Computed values

We ran r²SCAN on SrVHO₂ in #123 and found that its band gap pressure coefficient is -16.8 meV/GPa, its theoretical dE_g/d ln V is 2.26 eV, its theoretical logarithmic volume derivative of the minimum direct bandgap is 2.09 eV, its relative change in magnetic moment per unit volumetric strain, (dM/M)/(dV/V) is 0.39 and its bulk modulus is 135 GPa.
When RbFeP2O7 in P21/c is calculated with r2SCAN+U, the band gap pressure coefficient is 36.9 meV/GPa, the theoretical dE_g/d ln V is -2.21 eV, the theoretical logarithmic volume derivative of the minimum direct bandgap is -2.09 eV, the relative change in magnetic moment per unit volumetric strain, (dM/M)/(dV/V) is 0.00 and the bulk modulus is 59.8 GPa.
When YAsTe in #62 is calculated with r2SCAN+rVV10, the band gap pressure coefficient is 1.1 meV/GPa, the theoretical dE_g/d ln V is -0.08 eV, the theoretical logarithmic volume derivative of the minimum direct bandgap is -0.55 eV and the bulk modulus is 71.3 GPa.
We ran r2SCAN+rVV10 on MgHgSe₂ in #122 and found that its band gap pressure coefficient is 56.0 meV/GPa, its theoretical dE_g/d ln V is -2.89 eV, its theoretical logarithmic volume derivative of the minimum direct bandgap is -2.89 eV and its bulk modulus is 51.6 GPa.
When NaErP₂S₆ in #2 is calculated with r²SCAN (remark: 4f levels left out), the band gap pressure coefficient is -15.0 meV/GPa, the theoretical dE_g/d ln V is 0.44 eV and the bulk modulus is 29.2 GPa.
When C4H20MnN4O18V6 in P-1 is calculated with r2SCAN+U+rVV10, the band gap pressure coefficient is -64.4 meV/GPa, the theoretical dE_g/d ln V is 2.13 eV, the theoretical logarithmic volume derivative of the minimum direct bandgap is 1.65 eV, the relative change in magnetic moment per unit volumetric strain, (dM/M)/(dV/V) is -0.10 and the bulk modulus is 33.0 GPa.
When Mg₃MnH₇ in #194 is calculated with r²SCAN, the band gap pressure coefficient is 8.4 meV/GPa, the theoretical dE_g/d ln V is -0.57 eV, the theoretical logarithmic volume derivative of the minimum direct bandgap is -0.57 eV and the bulk modulus is 67.9 GPa.
We ran r²SCAN on Cu₂In₂Se₃S in #5 and found that its band gap pressure coefficient is 37.9 meV/GPa, its theoretical dE_g/d ln V is -2.43 eV, its theoretical logarithmic volume derivative of the minimum direct bandgap is -2.43 eV and its bulk modulus is 64.1 GPa.
We ran r²SCAN on RaSr₃F₈ in #221 and found that its band gap pressure coefficient is 40.9 meV/GPa, its theoretical dE_g/d ln V is -2.78 eV, its theoretical logarithmic volume derivative of the minimum direct bandgap is -4.02 eV and its bulk modulus is 68.1 GPa.
When inverse spinel dimagnesium titanate in #74 is calculated with r²SCAN, the band gap pressure coefficient is 3.8 meV/GPa, the theoretical dE_g/d ln V is -0.61 eV, the theoretical logarithmic volume derivative of the minimum direct bandgap is -1.21 eV and the bulk modulus is 160 GPa. Measurements on Mg2TiO4 (cubic inverse spinel, Fd-3m) find a bulk modulus of 148 GPa (powder, 300 K, high-pressure XRD).
When MgTe (magnesium telluride) in #194 is calculated with r2SCAN+rVV10, the band gap pressure coefficient is 15.5 meV/GPa, the theoretical dE_g/d ln V is -0.80 eV, the theoretical logarithmic volume derivative of the minimum direct bandgap is -1.93 eV and the bulk modulus is 51.8 GPa.
When AgBiO2 in P63/mmc is calculated with r²SCAN, the band gap pressure coefficient is -8.5 meV/GPa, the theoretical dE_g/d ln V is 0.81 eV, the theoretical logarithmic volume derivative of the minimum direct bandgap is 0.24 eV and the bulk modulus is 94.3 GPa.
When AgC6F5 in Cmcm is calculated with r2SCAN+rVV10, the band gap pressure coefficient is -48.3 meV/GPa, the theoretical dE_g/d ln V is 0.98 eV, the theoretical logarithmic volume derivative of the minimum direct bandgap is 0.15 eV and the bulk modulus is 20.3 GPa.
When Y₂AlVO₆ in #14 is calculated with r2SCAN+U, the band gap pressure coefficient is -2.3 meV/GPa, the theoretical dE_g/d ln V is 0.48 eV, the theoretical logarithmic volume derivative of the minimum direct bandgap is 0.45 eV, the relative change in magnetic moment per unit volumetric strain, (dM/M)/(dV/V) is 0.14 and the bulk modulus is 208 GPa.
When Ba2YAlO5 in P21/c is calculated with r²SCAN, the band gap pressure coefficient is 103 meV/GPa, the theoretical dE_g/d ln V is -8.22 eV, the theoretical logarithmic volume derivative of the minimum direct bandgap is -8.54 eV and the bulk modulus is 79.4 GPa.
We ran r²SCAN on YOF (yttrium oxide fluoride) in #62 and found that its band gap pressure coefficient is 30.7 meV/GPa, its theoretical dE_g/d ln V is -3.95 eV, its theoretical logarithmic volume derivative of the minimum direct bandgap is -3.95 eV and its bulk modulus is 129 GPa.
When CsRbZnSn in P21/m is calculated with r²SCAN, the band gap pressure coefficient is -99.2 meV/GPa, the theoretical dE_g/d ln V is 1.33 eV, the theoretical logarithmic volume derivative of the minimum direct bandgap is 1.36 eV and the bulk modulus is 13.4 GPa.
We ran r2SCAN+U on AlTi₂O₄ in #82 and found that its band gap pressure coefficient is -5.3 meV/GPa, its theoretical dE_g/d ln V is 1.05 eV, its theoretical logarithmic volume derivative of the minimum direct bandgap is 0.88 eV, its relative change in magnetic moment per unit volumetric strain, (dM/M)/(dV/V) is 0.51 and its bulk modulus is 200 GPa.
When Tl9SmTe6 in I4/m is calculated with r2SCAN+rVV10 (remark: 4f levels left out), the band gap pressure coefficient is -104 meV/GPa, the theoretical dE_g/d ln V is 3.18 eV, the theoretical logarithmic volume derivative of the minimum direct bandgap is 2.33 eV and the bulk modulus is 30.6 GPa.
When Ba₂LaNbO₆ in #12 is calculated with r²SCAN, the band gap pressure coefficient is 12.0 meV/GPa, the theoretical dE_g/d ln V is -1.55 eV, the theoretical logarithmic volume derivative of the minimum direct bandgap is -2.99 eV and the bulk modulus is 128 GPa.
When BaAs₂Se₄ in #9 is calculated with r2SCAN+rVV10, the band gap pressure coefficient is -241 meV/GPa, the theoretical dE_g/d ln V is 5.03 eV, the theoretical logarithmic volume derivative of the minimum direct bandgap is 3.47 eV and the bulk modulus is 20.9 GPa.
When C3H10N10O in P-1 is calculated with r2SCAN+rVV10, the band gap pressure coefficient is -39.6 meV/GPa, the theoretical dE_g/d ln V is 0.57 eV, the theoretical logarithmic volume derivative of the minimum direct bandgap is 0.57 eV and the bulk modulus is 14.3 GPa.
When LiMg4V3O12 in I-42d is calculated with r²SCAN, the band gap pressure coefficient is 1.5 meV/GPa, the theoretical dE_g/d ln V is -0.17 eV, the theoretical logarithmic volume derivative of the minimum direct bandgap is -0.08 eV and the bulk modulus is 112 GPa.
We ran r2SCAN+U on BaHo2NiO5 in Immm (remark: 4f levels left out; 4f moments left out) and found that its band gap pressure coefficient is -28.4 meV/GPa, its theoretical dE_g/d ln V is 4.24 eV, its theoretical logarithmic volume derivative of the minimum direct bandgap is 3.26 eV, its relative change in magnetic moment per unit volumetric strain, (dM/M)/(dV/V) is 0.04 and its bulk modulus is 150 GPa.